Task: estimate the HSE result for V(Tl) in LiTlS in No. 129.
Answer: transition level above valence band (0/-1) 0.00 eV and transition level below conduction band (0/-1) 1.51 eV

Task: estimate the HSE result for Hf4Zn2Sn5 in No. 10.
Answer: theoretical band gap 0.00 eV

Q: What does r²SCAN give for ZnAl2Se4 in No. 111 ([110] axis strained uniaxially by +1.5%)?
A: The lowest optical phonon at the zone centre (negative if imaginary) is 87.70 cm⁻¹, the mean electronic relative permittivity is 5.678 and the long-wavelength refractive index (mean over directions) is 2.383.

Task: estimate the r²SCAN result for La3N2S in No. 164.
Answer: lattice constant a 3.832 Å, lattice constant c 9.791 Å, density 6.357 g/cm³ and mean distance to the nearest neighbour 2.667 Å

Q: What does AM05 give for TiNb2Mo3 in No. 65 (biaxially strained by -0.75% in the (010) plane)?
A: The density of states within about 0.2 eV of the Fermi level is 1.037 states/eV per atom.

Q: What does r²SCAN give for FeNiPd in No. 12?
A: The electrons per atom (filled shells, Fe 3d) is 6.5, the band centre from the Fermi level (filled shells, Fe 3d) is -3.38 eV, the electrons per atom (filled shells, Ni 3d) is 8.8, the band centre from the Fermi level (filled shells, Ni 3d) is -2.03 eV, the electrons per atom (filled shells, Pd 4d) is 9.3 and the band centre from the Fermi level (filled shells, Pd 4d) is -3.43 eV.

Q: What does r²SCAN give for Sc5Ag in No. 123?
A: The energy of formation is -0.05 eV per atom.

Task: estimate the r2SCAN + SOC result for valence-band holes in K2Na(NH2)3 in No. 84 (remark: The holes are so heavy that they may hop rather than move in bands, which the calculation assumes).
Answer: Seebeck coefficient at 600 K (doping 1e+18 per cm³) 800 μV/K, Seebeck coefficient at 600 K (doping 1e+19 per cm³) 601 μV/K, Seebeck coefficient at 600 K (doping 1e+20 per cm³) 403 μV/K and Seebeck coefficient at 600 K (doping 1e+21 per cm³) 208 μV/K

Q: What does PET-MAD-S 1.6 (machine-learned potential) give for TaMo2N3 in P-31m?
A: The shear modulus (Hill average) is 169.2 GPa, the Young's modulus (Hill average) is 423.7 GPa, the elastic constant C11 is 435.1 GPa, the elastic constant C12 is 183.2 GPa, the elastic constant C13 is 196.8 GPa and the elastic constant C33 is 557.0 GPa.

Task: estimate the r2SCAN+rVV10 result for TiSiTe3 in R-3.
Answer: mean electron mass 3.10 electron masses

Task: estimate the r²SCAN result for La5Co2In in No. 71.
Answer: electrons per atom (filled shells, In 5s) 1.3, band centre from the Fermi level (filled shells, In 5s) -5.23 eV, electrons per atom (filled shells, In 5p) 2.0 and band centre from the Fermi level (filled shells, In 5p) -1.18 eV

Q: What does PET-OMat-S (machine-learned potential) give for Sr2SeH2 in No. 139 (+4.5% shear deformation between [110] and [001])?
A: The energy relative to the unstrained cell is 1.720 meV/atom and the shear stress is 0.622 GPa.

Q: What does r²SCAN give for PrTiN2 in No. 59 (remark: 4f moments left out)?
A: The net moment is 0.00 μB per atom.

Q: What does r2SCAN+U give for CsV(SO4)2 in No. 147 (at T = 300 K)?
A: The frequency below which heat is carried in 100 nm grains (50%) is 85 cm-1 and the frequency below which heat is carried in 100 nm grains (90%) is 343 cm-1.

Experiment gives Fe3Sn (P63/mmc) a saturation moment per atom of 1.7 μB (single crystal, 2 K, SQUID magnetometry).
Q: What does r²SCAN give for D019 Fe3Sn?
A: The net moment is 2.00 μB per atom.

Task: estimate the a model fitted to full electron-phonon transport (PBEsol, on bands fitted to HSE06's, with spin-orbit coupling) result for MgCd3Se4 in P-43m.
Answer: best power factor with holes, as a mean over directions, by a model fitted to full matrix elements 7.9 μW/(cm K²)

As measured, unstrained Bi2Ti4O11 (monoclinic, C2/c) has an optical gap of 3.24 eV (powder, UV-Vis diffuse reflectance).
Q: What does r2SCAN+SOC give for beta-Bi2Ti4O11 ([010] axis strained uniaxially by -0.5%)?
A: The theoretical band gap is 2.56 eV.

Q: What does r²SCAN give for the 193Ir Mössbauer resonance in RuIrZnSn in No. 216?
A: The isomer shift against Ir metal (Ir) is -1.31 mm/s and the quadrupole splitting (Ir) is 0.00 mm/s.

Task: estimate the r2SCAN+rVV10 result for Mg2Cd2TeSe3 in No. 115.
Answer: energy of formation -1.02 eV per atom

Task: estimate the r2SCAN+U+rVV10 result for KMo2O2Cl6 in C2/m.
Answer: net moment 0.00 μB per atom

Task: estimate the rev-vdW-DF2 result for Ti4Fe in I4/m.
Answer: density of states within about 0.2 eV of the Fermi level 1.343 states/eV per atom

Task: estimate the HSE result for a random substitutional alloy of Ti0.95Hf0.05O2 in No. 61.
Answer: gaps to the conduction edge at other points (near k = (0.32, 0.04, 0)) 4.06 eV

Q: What does r2SCAN+rVV10 give for HgCl2 in Pnma?
A: The electron density of states mass is 0.58 m_e, the effective density of conduction states at 300 K is 1.1e+19 per cm³, the distance to the next conduction band is 0.80 eV, the hole mass is 1.8 m_e, the hole density of states mass is 1.8 m_e and the effective density of valence states at 300 K is 6.2e+19 per cm³.

Q: What does r²SCAN give for Ba2Pd6SiSb in R-3m?
A: The wavelength (dip in reflectance) is 670 nm and the reflectance (dip in reflectance) is 44 %.

Q: What does r²SCAN give for Lu5As2O10Cl in No. 12?
A: The distance to the next valence band is 0.65 eV.

Task: estimate the HSE result for Rb4Cd3Br10 in No. 139.
Answer: theoretical least direct gap 2.94 eV, theoretical band gap with spin-orbit coupling 2.30 eV and theoretical least direct gap with spin-orbit coupling 2.76 eV

When Si (Fd-3m) is measured, the band gap is 1.1 eV (crystalline).
Task: estimate the HSE result for diamond cubic Si in No. 227.
Answer: theoretical band gap 1.13 eV

Task: estimate the r2SCAN+rVV10 result for C10H12CdCl2CuN4O7 in P-1.
Answer: mean Bader basin volume (Cl) 32.8 Å³

Q: What does GGA-PBEsol give for Vac(Al)⁰ (14-fold site) in VNi2Al3 in No. 123 (24-site supercell, all Δμ = 0 relative to the elemental phases)?
A: The defect formation energy is 2.84 eV.

Task: estimate the HSE result for ZnHfN2 in No. 156.
Answer: energy of formation -1.06 eV per atom

Q: What does HSE give for Rb4K2Fe2O5 in C2/m?
A: The theoretical least direct gap is 2.82 eV.

Q: What does r²SCAN give for TaO(AsO4) in No. 62 (remark: has imaginary modes)?
A: The most imaginary phonon frequency is -72 cm-1, the highest phonon frequency is 1082 cm-1 and the highest longitudinal phonon frequency at gamma is 1082 cm-1.